Computed values

* Cs2BiCuBr6 (Fm-3m): r2SCAN cell volume per atom 33.8 A^3/atom
* hexagonal AuPSr (P6₃/mmc, #194): r2SCAN cell volume per atom 23.2 A^3/atom
* ZnV2O4 (Fd-3m): PBE cell volume per atom 10.7 A^3/atom; vs measured: volume 10.62 Å³/atom (diffraction)
* tetragonal AlRu₂Ta (P4/mmm, #123): PBE cell volume per atom 14.8 A^3/atom